{"formula": "SiHFClI system under study", "xc": "The DFT code (rVV10)", "lattice energy [kJ/mol]": 59.7, "molar volume [cm³/mol]": 71.5, "density [g/cm³]": 2.94}
{"formula": "Nb2V3Ga", "sg": "Amm2", "xc": "r²SCAN", "spin polarisation of the current, negative for the minority spin [%]": 0.0, "lowest plasma frequency of any direction [eV]": 1.58, "highest plasma frequency of any direction [eV]": 2.87, "resistivity times mean free path [10⁻¹⁶ Ω m²]": 23.0, "resistivity times mean free path, along the best axis [10⁻¹⁶ Ω m²]": 14.7, "resistivity times mean free path, along the worst axis [10⁻¹⁶ Ω m²]": 43.5}
{"formula": "PdK₄Se₄", "sg": "#40", "xc": "r2SCAN+rVV10", "volume [Å³ per atom]": 33.8}
{"formula": "PaN2", "sg": "Fm-3m", "xc": "r²SCAN", "volume [Å³ per atom]": 13.3}
{"formula": "Co₉Fe₃Ti₄", "sg": "#221", "xc": "r²SCAN", "volume [Å³ per atom]": 12.2}
{"formula": "MgB₈O₆", "sg": "#147", "xc": "r²SCAN", "volume [Å³ per atom]": 9.9}
{"formula": "NpTc3C", "sg": "Pm-3m", "xc": "r²SCAN", "formation energy [eV per atom]": -0.11}
{"formula": "wurtzite zinc(II) sulfide", "sg": "#186", "case": "-3% (0001) biaxial strain", "xc": "PBEsol", "hole mass (harmonic mean over directions) [m_e]": 0.428, "shear modulus (Hill average) [GPa]": 33.85, "Young's modulus (Hill average) [GPa]": 90.56, "elastic constant C11 [GPa]": 140.8, "elastic constant C12 [GPa]": 74.70, "expt.": "unstrained ZnS (P63mc): hole mass = 0.49 m_e (in the basal plane, top), shear modulus = 33.3 GPa (single crystal), Young's modulus = 87.3 GPa (single crystal), C11 = 122 GPa (single crystal, ultrasonic), C12 = 59 GPa (single crystal, ultrasonic)"}
{"formula": "Mn₃O₅", "sg": "#13", "case": "double counting: fixed, kelvin: 600", "xc": "PBEsol+DMFT at 600 K with a fixed double counting, paramagnetic", "paramagnet's gap by DMFT [eV]": 0.0, "paramagnet's largest lasting local moment along one axis by DMFT [μB]": 3.8, "largest instantaneous local moment along one axis by DMFT [μB]": 3.97}
{"formula": "rock-salt yttrium monosulfide", "case": "ε_biax = +1.6% in the (001) plane, all other strains zero", "xc": "PBEsol", "resistivity from phonons at 300 K (in the basal plane) [μΩ cm]": 25.46, "resistivity from phonons at 300 K (along c) [μΩ cm]": 21.51, "electron-phonon coupling constant λ": 0.697, "electrons' mean free path at 300 K [nm]": 4.264}
{"formula": "Sn₃Sc₂Cs₂O₁₀", "sg": "#12", "xc": "r²SCAN", "net magnetic moment [μB per atom]": 0.00}
{"formula": "MoSTe", "sg": "F-43m", "xc": "PBEsol", "calculated band gap [eV]": 0.00}